{"formula": "BeCdGe2As4", "sg": "I-4", "xc": "r2SCAN meta-GGA", "energy separation between the two highest valence bands [eV]": 0.00}
{"formula": "Mn4TiS8", "sg": "R-3m, rhombohedral", "xc": "HSE06 hybrid DFT", "computed bandgap E_g for a single spin orientation [eV]": 1.66}
{"formula": "wolframite indium orthotantalate", "case": "(001)-plane biaxial strain: -1%", "xc": "HSE06 hybrid DFT", "V/N [A^3/atom]": 12.0, "experimental value": "unstrained InTaO4 (P2/c): volume = 11.98 Å³/atom (diffraction)"}
{"formula": "BaMgZnSi2", "sg": "I-4m2, tetragonal", "xc": "r2SCAN meta-GGA", "free-carrier plasma frequency [eV]": 2.49, "root-mean-square Fermi velocity [×10⁵ m/s]": 6.33, "interconnect figure of merit ρλ [×10⁻¹⁶ Ω m²]": 51.5, "minimum plasma frequency [eV]": 2.28, "Drude plasma energy (maximum over directions) [eV]": 2.59, "ρ_0λ along the best axis [×10⁻¹⁶ Ω m²]": 49.2}
{"formula": "TeSeO4", "sg": "Pmmn, orthorhombic", "xc": "r2SCAN+rVV10 shifted to the HSE06 gap", "photon energy at which the direct absorption coefficient reaches 1 μm⁻¹ [eV]": 4.18, "computed blueshift of the absorption onset from the bandgap [eV]": 0.33, "photon energy at which the direct absorption coefficient reaches 10 μm⁻¹ [eV]": 4.53, "direct absorption coefficient at 589 nm [per μm]": 0.00, "ideal solar cell efficiency for a 0.5 μm thick absorber with direct absorption only [%]": 0.0}
{"formula": "La4FeNiO8", "sg": "C2/m, monoclinic", "xc": "PET-OMat-S (machine-learned potential)", "remark": "doubtful: it relaxed to a cell whose proportions differ from the given one's by over 8%", "V/N [A^3/atom]": 14.2}
{"formula": "diamond (carbon)", "case": "arsenic on a lattice site neighboring nitrogen on a lattice site", "xc": "HSE06 hybrid DFT", "E_b for (As(C)-N(C)) (q = +2) from As(C) (q = +1) + N(C) (q = +1) (positive if bound) [eV]": -0.63, "E_b for (As(C)-N(C)) (q = +1) from As(C) (q = +1) + N(C) (q = 0) (positive if bound) [eV]": 0.50, "E_b for (As(C)-N(C)) (q = 0) from As(C) (q = +1) + N(C) (q = -1) (positive if bound) [eV]": 2.15}
{"formula": "Ca12Zn6Sn", "sg": "Im-3, cubic", "xc": "r2SCAN meta-GGA", "magnitude of the Zn quadrupole coupling constant [MHz]": 11.5, "Zn NQR frequency ν_NQR (highest line) [MHz]": 3.09, "EFG tensor eigenvalue V_zz for Sn [×10²¹ V/m²]": 0.00}
{"formula": "Bi2Te3(0001) (R-3m) on top of BiOI(001) (P4/nmm)", "xc": "r2SCAN+rVV10", "interface separation energy [J m-2]": 0.234, "shortest distance across the interface [Å]": 3.93, "dipole potential step across the interface [eV]": 0.0644}
{"formula": "Ta4W", "sg": "I4/m, tetragonal", "xc": "r2SCAN meta-GGA", "reflectance at a wavelength of 450 nm [%]": 46, "reflectance at a wavelength of 550 nm [%]": 46, "reflectance at a wavelength of 633 nm [%]": 48, "reflectance at a wavelength of 650 nm [%]": 48}
{"formula": "a-AgGeS (atomic ratio Ag:Ge:S = 10:17:73)", "xc": "r2SCAN+rVV10", "remark": "a learned potential made the glass; its conductivities tend to be high", "Cahill–Pohl κ_min at 300 K [W/mK]": 0.40, "high-T Cahill-Watson-Pohl minimum thermal conductivity [W/mK]": 0.41, "longitudinal sound speed c_L [km s⁻¹]": 3.00, "shear wave velocity [km s⁻¹]": 1.61}
{"formula": "ordered NBr0.5Cl0.5", "sg": "C2/c, monoclinic", "xc": "r2SCAN+rVV10", "magnitude of the Br quadrupole coupling constant [MHz]": 961, "Br NQR frequency ν_NQR (highest line) [MHz]": 481, "EFG tensor eigenvalue V_zz for Cl [×10²¹ V/m²]": -25.9, "asymmetry parameter of the electric field gradient at Cl": 0.44, "magnitude of the Cl quadrupole coupling constant [MHz]": 51.2, "Cl NQR frequency ν_NQR (highest line) [MHz]": 26.4}
{"formula": "FeRhPd2", "sg": "P4mm, tetragonal", "xc": "r2SCAN meta-GGA", "reflectance at a wavelength of 450 nm [%]": 63, "reflectance at a wavelength of 550 nm [%]": 67, "reflectance at a wavelength of 633 nm [%]": 66, "reflectance at a wavelength of 650 nm [%]": 67}
{"formula": "Ba3Zn5In2O11", "sg": "F-43m, cubic", "case": "neutral indium vacancy, In-rich conditions", "xc": "r2SCAN meta-GGA", "formation energy before relaxation [eV]": 9.95}
{"formula": "MgCu2-type GdAl2", "case": "(100) surface, a half layer of Al termination above Gd", "xc": "r2SCAN meta-GGA", "tensile surface stress τ averaged over in-plane directions [N/m]": 1.6}
{"formula": "Sc2TiRh5B2", "sg": "P4/mbm, tetragonal", "case": "neutral scandium vacancy, Sc-rich conditions", "xc": "r2SCAN meta-GGA", "formation energy before relaxation [eV]": 4.17}
{"formula": "SrCaCo4P4", "sg": "P4/mmm", "xc": "r2SCAN meta-GGA", "ΔH_f [eV/atom]": -0.85}
{"formula": "Al8Si", "sg": "I4/mmm, tetragonal", "xc": "r2SCAN+rVV10", "remark": "doubtful", "D(E) averaged from about 0.2 eV below to about 0.2 eV above E_F [states/eV per atom]": 0.385}
{"formula": "LaAg2ZnF8", "sg": "P-1, triclinic", "xc": "r2SCAN meta-GGA", "average net Bader charge per Ag atom [e]": 1.05, "average net Bader charge per La atom [e]": 2.38, "average net Bader charge per Zn atom [e]": 1.53, "average net Bader charge per F atom [e]": -0.75}
{"formula": "Cd2TeS", "sg": "P-4m2", "xc": "r2SCAN+rVV10", "B/G ratio": 3.62, "v_l [km s⁻¹]": 3.60, "sound velocity v_T (shear mode) [km s⁻¹]": 1.62, "average acoustic velocity [km s⁻¹]": 1.82, "Debye temperature [K]": 176, "minimal lattice thermal conductivity (k_min) [W/mK]": 0.40}
{"formula": "LiSc8(NH)(NH2)3F20", "sg": "P1", "xc": "derived from HSE06, and from the study of self-trapping (r2SCAN, with the carrier's self-interaction removed), with any spin-orbit correction", "computed conduction band minimum relative to the small hole polaron level, with any spin-orbit correction to E_g [eV]": 1.62}
{"formula": "ZrSi2", "sg": "Cmcm", "case": "(010) surface", "xc": "r2SCAN meta-GGA", "surface energy per unit area [J m-2]": 1.84}
{"formula": "CdZn6Te7", "sg": "R3m, rhombohedral", "xc": "MACE-MPA-0 (machine-learned potential)", "lowest q = 0 optical phonon frequency ν_opt (minus sign if imaginary) [cm⁻¹]": 19.66}
{"formula": "PdAg2Au", "sg": "P4/mmm, tetragonal", "xc": "r2SCAN meta-GGA", "density of states at the Fermi level with spin-orbit coupling [per eV per atom]": 0.28}
{"formula": "Ra2La2O5", "sg": "Cmce, orthorhombic", "xc": "HSE06 hybrid DFT", "V/N [A^3/atom]": 18.1}
{"formula": "SrMnO(BO3)", "sg": "Pnma, orthorhombic", "case": "(100) surface, O termination above B, from the bulk band edges", "xc": "HSE06 hybrid DFT", "surface IP [eV]": 6.53}
{"formula": "ScRh2Zn", "sg": "P4/mmm, tetragonal", "xc": "r2SCAN meta-GGA", "absorption cross section per unit volume of a small sphere in water from 400 to 700 nm [μm²/μm³]": 17, "absorption cross section per unit volume of a small sphere in water from 700 to 1350 nm [μm²/μm³]": 6.3}
{"formula": "Ti6NiGa2", "sg": "P-62m, hexagonal", "xc": "r2SCAN meta-GGA", "remark": "metallic, and in good metals electrons carry most of the heat", "B/G ratio": 1.75, "v_l [km s⁻¹]": 6.35, "sound velocity v_T (shear mode) [km s⁻¹]": 3.61, "average acoustic velocity [km s⁻¹]": 4.02, "Debye temperature [K]": 475, "minimal lattice thermal conductivity (k_min) [W/mK]": 1.2}
{"formula": "La4CoTe", "sg": "C2/c, monoclinic", "xc": "r2SCAN meta-GGA", "V/N [A^3/atom]": 32.5}
{"formula": "HgGa4P4Se", "sg": "R3m, rhombohedral", "xc": "DFT (PBEsol)", "remark": "without LO-TO splitting", "highest optical phonon frequency at Γ [cm⁻¹]": 369}
{"formula": "La2Rh3Pt", "sg": "R-3m, rhombohedral", "xc": "MACE-MPA-0 (machine-learned potential)", "lowest q = 0 optical phonon frequency ν_opt (minus sign if imaginary) [cm⁻¹]": 68.80}
{"formula": "Rh2Ge on BP(001)", "xc": "r2SCAN meta-GGA", "areal energy density of the interface [J m-2]": 0.92}